DFT-PBEsol predicts that CaZn5 [P6/mmm, hexagonal] (with the lattice vectors of CaPd5) has a calculated E_g of 0.00 eV.
PET-MAD-S 1.6+D3(BJ) (machine-learned potential) gives a sheet of PbSnO2 [P4/nmm] (1 layer) a cleavage energy of 0.41 J/m^2.
DFT-PBE gives CsK3Cl4 [Pm-3m, cubic] a formation energy of -1.97 eV atom⁻¹.
r²SCAN+rVV10 predicts that LiSbS2 [Cmc2_1, orthorhombic] has a volume per atom of 22.1 Å^3/atom.
PBE+D3(BJ) gives CuAu-ordered GaAlN2 [P-4m2] (+1.6% biaxial strain in the (001) plane) a hole effective mass (harmonic mean over directions) of 0.530 m0.
r²SCAN+U predicts that Sr3PbMn4O12 [Im-3m, cubic] has a formation energy of -2.27 eV atom⁻¹.
DD-r²SCANH with spin-orbit coupling gives Sr2Lu6O11 [C2/m, monoclinic] a difference between the lowest direct and fundamental band gaps (E_dir − E_g) in DD-r2SCANH of 0.03 eV.
DFT (LDA) predicts that magnesia (MgO) [Fm-3m, cubic] has a volume per atom of 9.2 Å^3/atom. In the lab, it shows a volume of 9.44 Å³/atom (diffraction).
VASP (PBEsol) predicts that GaSb, doped with 10^19.35 cm⁻³ Mg, grown at 625 °C with anion share 1 and 10^−2 bar of hydrogen, annealed at 450 °C (remark: in holes, at the solubility limit) has a log10 of the doping limit in cm⁻³ of 20.02.
DFT-PBEsol gives MoWC2 [P-3m1] a mass per unit volume of 12.23 g cm⁻³, an average distance from each atom to its closest neighbor of 2.193 Å, an a-axis length of 2.892 Å, a c of 5.696 Å and an average distance from the W site to its 6 nearest neighbors of 2.192 Å.
DFT-r2SCAN predicts that HfBe2 [P6_3/mmc, hexagonal] has an E_compound − E_competing phases of -2 meV per atom and a total density of states (TDOS) at E_F of 0.22 per eV per atom.
r²SCAN+rVV10 predicts that AuCOCl [Cmcm, orthorhombic] has a mass per unit volume of 5.32 g cm⁻³, an E_compound − E_competing phases of 147 meV per atom and a cohesive energy (E_coh) of 4.45 eV atom⁻¹.
DFT-HSE06 gives antifluorite rubidium sulphide a calculated E_g of 2.90 eV.
DFT-r2SCAN predicts that TlAgTe2 [I-42d] has a mass per unit volume of 6.67 g cm⁻³, an E_compound − E_competing phases of 30 meV per atom, a cohesive energy (E_coh) of 2.54 eV atom⁻¹ and a total density of states (TDOS) at E_F of 0.006 per eV per atom.
r²SCAN+rVV10 gives LiAgSO4 [I-4] a calculated Kane energy parameter of the lowest vertical band-to-band transition of 0.03 eV.
DFT (LDA) gives MgSb2 [I4/mcm, tetragonal] a calculated E_g of 0.00 eV.
DFT-r2SCAN predicts that strontium metasilicate (SrSiO3) [I-4, tetragonal] has a volume per atom of 15.1 Å^3/atom. When SrSiO3 (C2/c) is measured, the volume is 14.92 Å³/atom (293 K, diffraction).
HSE06+D3 gives K2CuNiCl6 [P2_1/c, monoclinic] a calculated direct band gap of 2.59 eV and a mass per unit volume of 3.11 g cm⁻³.
rVV10 gives KYS2 [R-3m, rhombohedral] a hole effective mass (harmonic mean over directions) of 0.559 m0.
DFT-PBEsol gives SrCd2Ga2 [I4/mmm, tetragonal] a mass per unit volume of 6.595 g cm⁻³, an average distance from each atom to its closest neighbor of 2.770 Å, an a-axis length of 4.488 Å, a c of 11.30 Å and an average distance from the Ga site to its 5 nearest neighbors of 2.694 Å.
DFT-r2SCAN predicts that KBaP [F-43m, cubic] (temperature: 300, doping: 20) has a transport effective mass of electrons for n = 10²⁰ cm⁻³ at 300 K of 1.04 m0, an n-type Fermi surface complexity factor N_v*K* at 10²⁰ cm⁻³ and 300 K of 6.1, an n-type PF_max (best axis, 300 K, τ = 10 fs) of 29.7 μW/(cm K²), a hole conductivity effective mass m*_c (p = 10²⁰ cm⁻³, T = 300 K) of 1.72 m0, a complexity factor N_v*K* at a hole doping level of 10²⁰ cm⁻³ and T = 300 K of 8.5 and a best-axis power factor S²σ at optimal hole doping at 300 K for a relaxation time of 10 fs of 39.0 μW/(cm K²).
revPBE predicts that hcp elemental silver [P6_3/mmc, hexagonal] (uniaxial strain ε = +2% along [1-100]) has a min. optical phonon freq. at Γ (imag. as negative) of 61.03 cm^-1.
DFT-HSE06 gives AgGaSiSe4 [Pc, monoclinic] a calculated E_g of 2.72 eV. In experiments on AgGaSiSe4 (orthorhombic), the band gap is 2.42 eV (100 K).
PBE+D3 gives CsCl [F-43m] a formation energy of -2.03 eV atom⁻¹. Measurements on CsCl (Pm-3m) find a formation enthalpy of -443.1 kJ/mol (298.15 K, evaluated thermochemical data).
DFT-HSE06 gives AgHgGaSe3 [C2221] a calculated E_g of 1.58 eV.
DFT-r2SCAN predicts that NaMo2S4 [P2/c, monoclinic] has a maximum local magnetic moment of 1.01 μ_B, a magnetisation μ_0M of 0.00 T, an absolute DOS spin polarization at E_F of 0.0 % and an energy advantage of parallel spin alignment over the best alternative arrangement of -12 meV per magnetic atom.
DFT-PBE predicts that L12-ordered Mn3Ir has a net magnetization of 0.37 μB per atom.
DFT-r2SCAN predicts that Mg2NI [I-42d, tetragonal] has a mass per unit volume of 3.66 g cm⁻³ and a cohesive energy (E_coh) of 3.26 eV atom⁻¹.
r²SCANh predicts that BaSrCaP2 [P3m1, trigonal] has a formation energy of -1.32 eV atom⁻¹.
DFT-r2SCAN predicts that lithium calcium borate (LiCaBO3) [P6_3/m, hexagonal] has a calculated direct band gap of 5.03 eV.
r²SCAN+D4 predicts that Li2BiCuI6 [R3, rhombohedral] (remark: or more) has a m_h* along the heaviest direction of 50 m0.
DFT-PBEsol gives Sn2SiGe3 [P3m1, trigonal] a Debye temperature from elastic constants of 297.9 K.